{"formula": "BeS", "sg": "P42/mnm", "xc": "PBEsol", "atomic volume [Å^3/atom]": 14.8}
{"formula": "monoclinic Fe3NbLi4O12", "sg": "P2, no. 3", "case": "Co substituting for Fe (CoFe) (site 2 of 3), 1/6 substitution", "xc": "HSE06", "remark": "not the ground state", "calculated highest occupied to lowest unoccupied eigenvalue gap [eV]": 0.961, "total magnetic moment per cell [μB]": 17, "largest local spin magnetic moment μ_spin [μB]": 2.808}
{"formula": "Ta6Nb", "sg": "R-3", "case": "(10-10) surface, 10.6 Å film", "xc": "HSE06", "calculated E_gap [eV]": 0.00}
{"formula": "Fe2RhAu", "sg": "Pmmm", "xc": "r²SCAN", "magnetic moment per atom [μB/atom]": 1.79}
{"formula": "rhombohedral Tl3KCs4Br8", "sg": "R-3m, no. 166", "xc": "r2SCAN+rVV10", "energy separation ΔE to the next valence band [eV]": 0.00}
{"formula": "orthorhombic FeAgS2", "sg": "Pna21, no. 33", "xc": "r²SCAN", "atomic volume [Å^3/atom]": 20.9, "measured": "FeAgS2 (I-42d): volume 20.62 Å³/atom (diffraction)"}
{"formula": "tetragonal Ti2Pr2O5S2", "sg": "I4/mmm, no. 139", "xc": "r2SCAN shifted to the HSE06 gap", "n_∞": 2.39, "high-frequency dielectric constant": 5.69, "n at 589 nm": 2.51, "optical anisotropy Δn in the long-wavelength limit": 0.006, "double refraction for 589 nm light": 0.015, "direct optical absorption onset E_onset at 1 μm⁻¹ [eV]": 2.82}
{"formula": "orthorhombic FeNbAs", "sg": "Pnma, no. 62", "xc": "r²SCAN", "largest sphere-integrated spin magnetisation [μB]": 2.60, "energy of the lowest competing magnetic order relative to the lowest altermagnetic order [meV per magnetic atom]": -7.6}
{"formula": "monoclinic CuLaTeS", "sg": "P21/c, no. 14", "case": "electrons", "xc": "r2SCAN with spin–orbit coupling", "remark": "The undoped crystal's own electrons and holes change the coefficient by 10 μV/K or more up to 10¹⁸ per cm³ at 600 K and up to 10¹⁹ at 900 K, and the second set's often at heavier doping and lower temperature too. Those values hang on the gap, and on giving electrons and holes the same relaxation time. r2SCAN usually makes a gap too narrow. HSE06 gives these bands a gap of 0.87 eV", "S (900 K, doping 1e+18 cm⁻³) [μV K⁻¹]": -138, "S (900 K, doping 1e+19 cm⁻³) [μV K⁻¹]": -346, "S (900 K, doping 1e+20 cm⁻³) [μV K⁻¹]": -201, "S (900 K, doping 1e+21 cm⁻³) [μV K⁻¹]": -62}
{"formula": "tetragonal CuAg2TeSe4", "sg": "I-4, no. 82", "xc": "r2SCAN+rVV10", "Ag 4d projected DOS at the Fermi level (states/eV per Ag atom)": 0.17, "Cu 3d projected DOS at the Fermi level (states/eV per Cu atom)": 0.49, "Te 5s projected DOS at the Fermi level (states/eV per Te atom)": 0.31, "Te 5p projected DOS at the Fermi level (states/eV per Te atom)": 0.061, "Se 4p projected DOS at the Fermi level (states/eV per Se atom)": 0.77}
{"formula": "triclinic Pt4Rh4Mo", "sg": "P1, no. 1", "xc": "r²SCAN", "bare Drude plasma energy [eV]": 4.02, "lowest principal unscreened plasma frequency [eV]": 3.62, "plasmonic figure of merit −ε′/ε″ at 633 nm": 0.70, "solar-weighted absorptance of an optically thick sample [%]": 22, "light transmittance τ_v of a 10 nm layer [%]": 10, "width of the hyperbolic frequency range [eV]": 0.00}
{"formula": "triclinic ReTe2Cl12", "sg": "P-1, no. 2", "xc": "r2SCAN+rVV10", "n-type DOS effective mass [m₀]": 5.3, "effective density of states in the conduction band at 300 K [per cm³]": 3.1e+20, "splitting between the lowest CB and the next like-spin CB [eV]": 0.05, "hole effective mass m_p* [m₀]": 6.7, "density of states effective mass of holes [m₀]": 6.7, "valence band effective density of states N_v at 300 K [per cm³]": 4.3e+20}